Computed values

UNi5Al2 (I4/mmm)
functional: DFT (PBEsol)
density: 9.580 g/cm³
mean distance to the nearest neighbour: 2.528 Å
lattice constant a: 3.836 Å
lattice constant c: 13.79 Å
mean distance from the Ni site to its first shell of neighbours: 2.671 Å

Ni(ClO4)2 (R-3, no. 148)
functional: r2SCAN+rVV10
bulk modulus: 26 GPa

MgSb2Te4 (R-3m)
functional: vdW-DF-cx
net magnetic moment: 0.0 μB per atom

Rb3LaPu2S6 (C2/m, no. 12)
functional: r2SCAN+rVV10
field gradient Vzz (La): 7.49 ×10²¹ V/m²
field gradient's asymmetry (La): 0.00
quadrupole coupling size (La): 37.3 MHz
highest NQR line (La): 8.00 MHz

Y2Zr2O7 (C2/m, no. 12), at a temperature of 300 K
functional: DFT (r2SCAN)
lattice thermal conductivity within one 100 nm grain (a): 3.7 W/(m K)
lattice thermal conductivity within one 100 nm grain (b): 3.1 W/(m K)
lattice thermal conductivity within one 100 nm grain (c): 2.9 W/(m K)

Ti2NbVO8 (Imm2, no. 44)
functional: CHGNet 0.3.0 (machine-learned potential)
volume: 11 Å³ per atom

SrNi2TeO6 (R3, no. 146)
functional: r2SCAN+U
electron density of states mass: 0.38 m_e
effective density of conduction states at 300 K: 5.8e+18 per cm³
distance to the next conduction band of its spin: 0.98 eV
hole mass: 5.4 m_e
hole density of states mass: 4.7 m_e
effective density of valence states at 300 K: 2.5e+20 per cm³

ZnSc2S4 thiospinel, based on the r2SCAN crystal structure
functional: HISS
calculated least direct gap: 2.07 eV
expt.: band gap 2.07 eV (powder, diffuse reflectance)